β-Mg2V2O7: theory against experiment

Heat capacity at 300 K. Experiment gives 203.47 J/(mol K) (heat capacity, triclinic, 298 K). Calculations give 201.3 J/(K mol Mg2V2O7) with r2SCAN and 201.3 J/(K mol Mg2V2O7) with r2SCAN, quasi-harmonic to first order, at constant pressure, with the electrons' part, if any.

Density. Experiment gives 3.1 g/cm³ (triclinic). Calculations give 3.285 g/cm³ with r2SCAN, 3.287 g/cm³ with PBEsol and 3.259 g/cm³ with HSE06.

Volume. Measurements give 12.13 Å³/atom (diffraction). Calculations give 12.06 Å³/atom with PET-OMAD-S (machine-learned potential), 12.67 Å³/atom with SevenNet-0 (machine-learned potential), 12.16 Å³/atom with HSE06, 12.19 Å³/atom with SevenNet-0+D3(BJ) (machine-learned potential), 12.81 Å³/atom with MACE-MPA-0 (machine-learned potential), 12.08 Å³/atom with PBEsol, 11.91 Å³/atom with r2SCAN+rVV10, 11.99 Å³/atom with HISS, 12.13 Å³/atom with PET-MAD-S 1.6 (machine-learned potential) and 12.06 Å³/atom with r2SCAN.

Static dielectric constant. In the lab it is 10.5 (polycrystal, microwave dielectric measurement). Calculations give 12.6 with PBEsol and 11.83 with r2SCAN.

Formation energy. Experiment gives -2835.9 kJ/mol, or -2.672 eV/atom (formation enthalpy, triclinic, 298 K) and -2835 kJ/mol, or -2.671 eV/atom (formation enthalpy, 298 K, Kubaschewski's thermochemical tables). Calculations give -2.774 eV/atom with r2SCAN and -2.627 eV/atom with PBEsol.